r2SCAN run on BiNiAs (No. 31) finished: imaginary part of the interband dielectric function at 0.5 eV = 52, imaginary part of the interband dielectric function at 0.75 eV = 46, imaginary part of the interband dielectric function at 1 eV = 35, imaginary part of the interband dielectric function at 1.25 eV = 36, imaginary part of the interband dielectric function at 1.5 eV = 40, imaginary part of the interband dielectric function at 2 eV = 29
HSE06, with r2SCAN's spin-orbit correction run on InHg₂LiS₄ (No. 121), light: 638, lifetime: 1, gap: HSE06, bands: semilocal finished: theoretical band-gap energy (Eg) in the PV cell = 1.78 eV
r2SCAN + SOC run on cadmium sulfide (CdS) (No. 160), negative charge carriers (e⁻) finished: Seebeck coefficient (1e+18 cm⁻³ doping, 600 K) = -354 μV K⁻¹, Seebeck coefficient (1e+19 cm⁻³ doping, 600 K) = -170 μV K⁻¹, Seebeck coefficient (1e+20 cm⁻³ doping, 600 K) = -54 μV K⁻¹
r2SCAN with HSE06 band edges run on Na3SbO3 (I-43m), Na on Sb's site, in the growth that favours it most (remark: further charges may be stable) finished: charge-state 0 formation energy (EF at the VB maximum) = 3.54 eV, charge-state -1 formation energy (EF at the VB maximum) = 4.84 eV, charge-state -2 formation energy (EF at the VB maximum) = 7.03 eV
SevenNet-0 (machine-learned potential) run on Al₂Ba₂O₅ (No. 123) finished: elastic stiffness c44 = 74.35 GPa, ν_VRH = 0.278
HSE06 run on scheelite-type potassium pertechnetate, +1.6% biaxial strain in the (001) plane finished: theoretical band gap = 4.8 eV
r2SCAN run on Sr2Ir4InSb3 (P-4m2) finished: average Sr Bader charge = 1.42 e, average Ir Bader charge = -1.09 e, average In Bader charge = 0.60 e, average Sb Bader charge = 0.31 e
r2SCAN+rVV10 run on InBa₂SbTe₅ (No. 62) finished: formation energy relative to the convex hull = 0.0 meV per atom, atomization energy per atom = 3.62 eV atom⁻¹, volumetric mass density = 5.86 g/cc, energy of formation including the spin-orbit interaction = -1.122 eV atom⁻¹; vs measured: InBa2SbTe5 (orthorhombic): density 6 g/cm³ (153 K, calculated from X-ray cell)
r2SCAN run on MnPtPaO6 (C2/c), at 600 K finished: lattice thermal conductivity along the a axis within a single 100 nm grain = 2.8 W/(m·K), b-axis κph within one 100 nm crystallite = 2.0 W/(m·K), c-axis lattice thermal conductivity of a single 100 nm grain = 2.2 W/(m·K)
r2SCAN run on InPd₆Cr (No. 123) finished: formation energy from the elements = -0.3 eV atom⁻¹
HSE06 + SOC run on boron oxide-I, p-type transport (remark: The holes are so heavy that they may hop rather than move in bands, which the calculation assumes) finished: maximum PF/τ at 300 K = 15 ×10¹⁰ W/(m K² s), maximum PF/τ at 600 K = 18 ×10¹⁰ W/(m K² s), maximum PF/τ at 900 K = 20 ×10¹⁰ W/(m K² s)
r2SCAN run on Pd₃Ni (No. 221) finished: on-site magnetic moment m_Ni = 1.05 Bohr magnetons, on-site magnetic moment m_Pd = 0.37 Bohr magnetons
r2SCAN run on Sc₂MnSe₄ (No. 12) finished: net magnetic moment μ = 0.0 μB/atom; vs measured: Sc2MnSe4 (Fd-3m): saturation moment per atom 0.6786 μB (single crystal, in a saturating field, 0.5 K, pulsed-field magnetization to 23 T)
r2SCAN run on PtKTeO₆ (No. 149) finished: principal EFG component Vzz at the K site = -2.48 ×10²¹ V/m², K quadrupolar asymmetry parameter ηQ = 0.14, magnitude of CQ(K) = 3.62 MHz, highest-frequency K NQR line = 1.81 MHz, principal EFG component Vzz at the Te site = 10.9 ×10²¹ V/m², Te quadrupolar asymmetry parameter ηQ = 0.23
SevenNet-l3i5 (machine-learned potential) run on Zn₃SrBa₃Cl₁₄ (No. 157) finished: formation energy from the elements = -2.0 eV atom⁻¹
PBEsol run on EuAuZn2Ge (I4mm) finished: spin polarisation of the electronic states near the Fermi level = 76.99 %, maximum local spin moment = 6.722 Bohr magnetons